Calculated properties

formula & symmetry & system & theory & remark & result & lab value \\
\hline
PdSi on GaAs(001) & - & - & r2SCAN & - & specific interfacial energy 0.83 J/m^2 & - \\
orthorhombic Sm$_{3}$RuO$_{7}$ & Amm2, orthorhombic & ruthenium-99 Mössbauer spectra & r2SCAN & - & Ru Mössbauer isomer shift with respect to ruthenium metal 0.05 mm/s; quadrupolar coupling constant at the Ru nucleus 0.58 mm/s; principal component of the electric field gradient at the ruthenium site 7.47 ×10²¹ V/m²; quadrupole asymmetry parameter for ruthenium 0.02 & - \\
cubic ordered AlSb$_{0.25}$As$_{0.75}$ & P-43m, cubic & As-on-Al antisite (As$_{Al}$) & HSE06 & - & trap level E$_{t}$ − E$_{v}$ (+2/+1) 0.48 eV; trap depth E$_{c}$ − E$_{t}$ (+2/+1) 0.87 eV; trap level E$_{t}$ − E$_{v}$ (+1/0) 0.89 eV; trap depth E$_{c}$ − E$_{t}$ (+1/0) 0.47 eV & - \\
trigonal Rh$_{3}$Zn$_{2}$Ge & P-3m1, trigonal & - & r2SCAN & - & CIELAB lightness L* 76; CIE a* -2; CIELAB b* 1; CIELAB chroma C* 2 & - \\
orthorhombic SrLaAgSeS$_{2}$ & Cmcm, orthorhombic & electrons as charge carriers & r2SCAN + SOC & - & thermoelectric power (TEP) at 600 K with doping of 1e+18 per cubic centimetre -609 μV/K; thermoelectric power (TEP) at 600 K with doping of 1e+19 per cubic centimetre -411 μV/K; thermoelectric power (TEP) at 600 K with doping of 1e+20 per cubic centimetre -218 μV/K; thermoelectric power (TEP) at 600 K with doping of 1e+21 per cubic centimetre -67 μV/K & - \\
monoclinic La$_{4}$RuSi & C2/c, monoclinic & - & r2SCAN & - & K$_{0}$ 36 GPa & - \\
CaF2 & Fm-3m & -2% uniaxial strain along [110] & r2SCAN+D4 & - & volume 13 A^3/atom & unstrained CaF2 (Fm-3m): volume 13.58 Å³/atom (diffraction) \\
nickel-zirconium-silicon metallic glass (58 at.% Ni, 35 at.% Zr and 7 at.% Si) & - & - & r2SCAN & a learned potential made the glass & mass per unit volume 7.673 g/cm^3; E$_{form}$ -0.407 eV per atom & - \\
monoclinic Fe$_{5}$Al & C2/m, monoclinic & - & r2SCAN & - & μ_0M_s 2.01 T; spin polarization at the Fermi level -20 % & - \\
Ti2Mg & Cmcm & on the lattice of Ti2In & r2SCAN & - & lowest zone-center optical phonon frequency (negative if imaginary) 65.21 cm⁻¹ & - \\
tetragonal Ba$_{3}$GeO$_{5}$ & P4/ncc, tetragonal & (001) surface, outermost layer a half-occupied layer of Ba, subsurface O, from the bulk band edges & HSE06 & - & VBM depth below vacuum 2.5 eV & - \\
orthorhombic PdTe$_{2}$ & Cmce, orthorhombic & (001) surface, outermost layer Te, subsurface Pd & r2SCAN+rVV10 & - & surface energy per unit area 0.3 J/m^2 & - \\
rhombohedral CaZr(BO$_{3}$)$_{2}$ & R-3, rhombohedral & - & Boltzmann equation in r2SCAN & - & relative coherence contribution to the lattice thermal conductivity at 300 K (BTE, r2SCAN) 4.30 %; ratio of κ$_{L}$ in the most conductive direction to that in the least conductive at 300 K (Boltzmann transport, r²SCAN) 1.56; minimum principal component of κ$_{ph}$(300 K) from the BTE at the r²SCAN level 5.09 W/(m·K); ⟨Γ/ω⟩ (phonon BTE, r2SCAN, 300 K) 1.67 %; lattice thermal conductivity (κ$_{xx}$ + κ$_{yy}$ + κ$_{zz}$)/3 at 300 K (r2SCAN, BTE) 6.98 W/(m·K) & - \\
orthorhombic LuTi$_{2}$Al$_{3}$Ga & Fmm2, orthorhombic & - & PBEsol & - & average DOS within approximately ±0.4 eV of the Fermi level 0.875 states/eV per atom; shear modulus (VRH average) 68.74 GPa; modulus of elasticity (Hill average) 169.0 GPa; Γ-point frequency of the computational cell's topmost phonon branch 382.1 cm⁻¹; LuTi$_{2}$Ga$_{4}$–LuTi$_{2}$Al$_{4}$ mixing energy (I4/mmm endmembers as reference) -3.414 meV/atom; Poisson's ratio (Voigt–Reuss–Hill average) 0.229 & - \\
monoclinic Cu$_{2}$MgSiSeS$_{3}$ & Cm, monoclinic & F-for-Se substitution (F$_{Se}$) & r2SCAN with HSE06 band edges & - & trap level E$_{t}$ − E$_{v}$ (+1/−1) 1.68 eV; trap depth E$_{c}$ − E$_{t}$ (+1/−1) 1.01 eV & - \\
thallium chromium uranium sulfide Tl2Cr2US6 & C2/m, monoclinic & - & r2SCAN & - & energy separation to the next valence band of the same spin 0.01 eV & - \\
4H SiC(11-20)/BeAl$_{2}$O$_{4}$(101) interface & - & - & r2SCAN+rVV10 with HSE06 band edges & - & VBO (SiC relative to BeAl$_{2}$O$_{4}$) 1.81 eV; CBO (SiC relative to BeAl$_{2}$O$_{4}$) -3.45 eV & - \\
monoclinic PbLu$_{2}$F$_{8}$ & C2/m, monoclinic & - & r2SCAN & - & electron DOS effective mass 1.2 m₀; conduction-band effective DOS at 300 K 3.4e+19 cm^-3; energy separation to the next conduction band 1.33 eV; m$_{h}$* 7.0 m₀; hole DOS mass m$_{dh}$ 15 m₀; effective density of states for holes at T = 300 K 1.5e+21 cm^-3 & - \\
monoclinic Nb$_{6}$Ru$_{2}$Al & C2/m, monoclinic & - & r2SCAN & - & volume 16 A^3/atom & - \\
tetragonal LuZnNO & P4/mmm, tetragonal & - & HSE06 & - & lowest zone-center optical phonon frequency (negative if imaginary) -132.7 cm⁻¹ & - \\
M6C-type W$_{3}$Fe$_{3}$C & - & (111) surface & RPBE & on the WFe side of (111), next to Fe and W & dissociative chemisorption energy of CO with fragments on neighbouring sites at the RPBE level -3.02 eV & - \\
monoclinic NpTi$_{2}$O$_{6}$ & C2/m, monoclinic & - & Meep, on r2SCAN+U with the gap of HSE06 & - & ER of the wire-grid polarizer (WGP) at 193 nm 28.9 dB; wire-grid transmittance T at λ = 193 nm 9 % & - \\
triclinic C$_{10}$H$_{12}$FeN$_{6}$O$_{2}$PdS$_{4}$ & P-1, triclinic & (011) surface, outermost layer C, subsurface H, from the bulk band edges & r2SCAN+rVV10 & - & conduction band minimum below the vacuum level 4.3 eV & - \\
monoclinic Y$_{4}$CuSe$_{2}$S & P2/m, monoclinic & - & r2SCAN & - & average Y Bader charge 1.70 e; average Cu Bader charge -2.04 e; average Se Bader charge -1.55 e; average S Bader charge -1.66 e & - \\